First-principles data

We ran r2SCAN+rVV10 on Ag3IBr6 (P21) and found that its formation energy is -0.23 eV per atom.
When α-Bi<sub>2</sub>Mg<sub>3</sub> is calculated with r2SCAN+rVV10, the VB1–VB2 splitting is 0.22 eV.
When triclinic C<sub>9</sub>H<sub>11</sub>NO<sub>6</sub>S (P-1, triclinic) is calculated with r2SCAN+rVV10, the energy above hull (E<sub>hull</sub>) is 162 meV atom⁻¹, the cohesive energy (E<sub>coh</sub>) is 4.81 eV per atom and the D<sub>calc</sub> is 1.73 g/cm³.
We ran HSE06 on C on O's site in Gd2S3-type Y2O3 (Pnma) (site 4c at 0.13 0.25 0.78) (remark: further charges may be stable) and found that its (−1/−2) double acceptor level above the valence band is 3.41 eV and its (−1/−2) double acceptor level below the conduction band is 0.87 eV.
We ran r2SCAN on tetragonal Ga<sub>16</sub>Ir<sub>3</sub>Y<sub>4</sub> (P4/mmm, tetragonal) and found that its bare conduction-electron plasma energy E<sub>p</sub> is 2.87 eV, its lowest bare plasma energy over all polarisations is 1.94 eV, its energy of the lowest-lying plasmon is 14.87 eV, its percentage of solar radiation absorbed by an opaque slab is 44 %, its visible light transmittance of a 10 nm film is 17 % and its width of the hyperbolic frequency range is 0.00 eV.
When orthorhombic MnMg<sub>3</sub>O<sub>4</sub> (Pmmm, orthorhombic) (at T = 600 K) is calculated with r2SCAN+U, the median mean free path of heat carriers is 24 nm, the κ-weighted median phonon speed is 5.1 km/s and the thermal-conductivity-weighted median phonon lifetime is 4.6 ps.
When tetragonal Hf<sub>5</sub>BN<sub>4</sub> (I4/m, tetragonal) (under 6 GPa pressure) is calculated with HSE06, the DOS within ~0.2 eV of E<sub>F</sub> is 0.208 states/eV per atom.
We ran r2SCAN+U on rhombohedral BaNi<sub>2</sub>P<sub>2</sub>O<sub>8</sub> (R-3, rhombohedral) and found that its vibrational free energy at 50 K is 85 meV atom⁻¹, its vibrational free energy at 100 K is 83 meV atom⁻¹, its vibrational free energy at 200 K is 75 meV atom⁻¹, its vibrational free energy at 298 K is 60 meV atom⁻¹, its vibrational free energy at 600 K is -17 meV atom⁻¹ and its vibrational free energy at 1000 K is -173 meV atom⁻¹.
When rhombohedral RhCa<sub>3</sub>O<sub>6</sub> (R-3, rhombohedral) is calculated with r2SCAN, the B<sub>0</sub> is 113 GPa.
When triclinic C<sub>40</sub>H<sub>28</sub>MnN<sub>2</sub>O<sub>6</sub> (P-1, triclinic) is calculated with r2SCAN+rVV10, the energy above hull (E<sub>hull</sub>) is 215 meV atom⁻¹, the cohesive energy (E<sub>coh</sub>) is 5.38 eV per atom and the D<sub>calc</sub> is 1.55 g/cm³.
When monoclinic Zn<sub>2</sub>Pt<sub>4</sub>Hf<sub>3</sub> (C2/m, monoclinic) is calculated with r2SCAN, the average Hf Bader charge is 1.87 e, the average Pt Bader charge is -1.47 e and the average Zn Bader charge is 0.13 e.
We ran Meep, on r2SCAN+rVV10 on half-Heusler LuPtBi (F-43m) and found that its dense L/S contrast of the mask is 92.7 % and its reticle-induced offset in best focus between two pitches is 6.5 nm.
We ran r2SCAN on monoclinic In<sub>2</sub>PtBa<sub>2</sub> (C2/m, monoclinic) and found that its PDOS(E<sub>F</sub>) of barium 5d orbitals per eV per atom of Ba is 0.60, its PDOS(E<sub>F</sub>) of platinum 5d orbitals per eV per atom of Pt is 0.25, its PDOS(E<sub>F</sub>) of indium 5s orbitals per eV per atom of In is 0.042 and its PDOS(E<sub>F</sub>) of indium 5p orbitals per eV per atom of In is 0.81.
When orthorhombic Sn<sub>2</sub>AlCaBa<sub>2</sub> (Ibam, orthorhombic) is calculated with r2SCAN, the DOS at the Fermi level is 0.52 per eV per atom.
Measurements on TiS3 (P21/m) find a volume of 18.12 Å³/atom (293 K, diffraction). When TiS3 (P21/m) is calculated with SCAN, the V/N is 19.1 Å^3/atom.
We ran r2SCAN on hexagonal ScNi<sub>3</sub>F<sub>15</sub> (P6<sub>3</sub>/mcm, hexagonal) and found that its total magnetic moment per atom is 0.00 Bohr magnetons per atom.
We ran r2SCAN on monoclinic MoNb<sub>15</sub>O<sub>41</sub> (C2, monoclinic) and found that its DOS at the Fermi level is 0.095 per eV per atom.
We ran r2SCAN on tetragonal ordered Ba<sub>0.8</sub>Ca<sub>0.2</sub>Zn (P4/mmm, tetragonal) and found that its imaginary part of the dielectric constant due to interband transitions at 0.5 eV is 57, its imaginary part of the dielectric constant due to interband transitions at 0.75 eV is 35, its imaginary part of the dielectric constant due to interband transitions at 1 eV is 25, its imaginary part of the dielectric constant due to interband transitions at 1.25 eV is 18, its imaginary part of the dielectric constant due to interband transitions at 1.5 eV is 11 and its imaginary part of the dielectric constant due to interband transitions at 2 eV is 11.
We ran r2SCAN on orthorhombic WTaCaC (Cmcm, orthorhombic) and found that its D<sub>calc</sub> is 8.39 g/cm³ and its cohesive energy (E<sub>coh</sub>) is 6.67 eV per atom.
When zircon-type ZrSiO<sub>4</sub>(101) with a Rh(001) overlayer is calculated with r2SCAN+rVV10 (remark: this method failed a lab check: a work of adhesion's change between two substrates), the ideal work of separation is 1.83 J m-2, the work of adhesion (limited to the metal's work of cohesion) is 1.83 J m-2 and the wetting angle is 114 deg.
When orthorhombic FeSrOSe (Cmc2<sub>1</sub>, orthorhombic) is calculated with r2SCAN, the electron effective mass along the a axis is 0.92 m_0, the electron m* (∥ c) is 1.2 m_0 and the m<sub>e</sub>* along b is 2.0 m_0.
We ran r2SCAN on MgPd5Pt2 (Pbam) and found that its calculated electronic band gap is 0.00 eV.
When cubic In<sub>3</sub>Li<sub>13</sub> (Fd-3m, cubic) is calculated with r2SCAN, the PDOS(E<sub>F</sub>) of indium 5s orbitals per eV per atom of In is 0.029 and the PDOS(E<sub>F</sub>) of indium 5p orbitals per eV per atom of In is 0.44.
We ran HSE06 on tetragonal W<sub>2</sub>Cs<sub>3</sub>NCl<sub>10</sub> (I4/mmm, tetragonal) and found that its calculated electronic band gap is 1.16 eV.
When trigonal RhCu<sub>2</sub>RbCl<sub>8</sub> (P-3, trigonal) is calculated with HSE06, the max abs(m) in Cu atomic spheres is 0.65 μB and the max abs(m) in Cl atomic spheres is 0.15 μB.
We ran r2SCAN on TlCrGeS3 (P21/m) and found that its electron m* (∥ c) is 0.43 m_0, its m<sub>e</sub>* along b is 0.54 m_0 and its effective mass of electrons normal to the (100) plane is 2.1 m_0.
We ran LAK on Ba2PbMoO6 (C2/m) (remark: doubtful) and found that its electron effective mass is 0.65 m_0.
When monoclinic Sn<sub>3</sub>Au<sub>2</sub>Ca<sub>2</sub> (C2/m, monoclinic) is calculated with r2SCAN, the formation energy is -0.56 eV per atom.
When C7H7NO3S (P-1) is calculated with r2SCAN+rVV10, the shear modulus μ is 6.5 GPa, the Young modulus is 17.0 GPa, the Poisson ratio is 0.31, the D<sub>calc</sub> is 1.68 g/cm³, the K is 13.7 GPa and the universal anisotropy index A^U is 3.4.
We ran r2SCAN on monoclinic IrNi<sub>2</sub>Co<sub>2</sub> (C2/m, monoclinic) and found that its average Co Bader charge is 0.29 e, its average Ni Bader charge is 0.05 e and its average Ir Bader charge is -0.69 e.
When BaSrBiSbO6 (R3) is calculated with r2SCAN, the effective hole mass parallel to the ab plane is 0.99 m_0 and the c-axis hole mass m<sub>h</sub>,c is 1.1 m_0.
Experiment gives Al2Cu (I4/mcm) a bulk modulus of 117 GPa (powder, equation of state fit). We ran MS2 on khatyrkite (Al<sub>2</sub>Cu) and found that its B<sub>0</sub> is 111 GPa.